Simulation summary

Within the RPA on formation and cohesion (on r²SCAN's orbitals), zircon-type HfSiO4 is found to have a formation energy by the RPA of -3.45 eV per atom and a cohesive energy by the RPA of 6.89 eV per atom. As measured, it has a formation enthalpy of -2050 kJ/mol (powder, 298 K, drop solution calorimetry).
In4SbTe3 (space group I4/mmm) was studied in the RPA on formation and cohesion (on r²SCAN's orbitals), where its formation energy by the RPA equals -0.30 eV per atom and its cohesive energy by the RPA equals 2.70 eV per atom.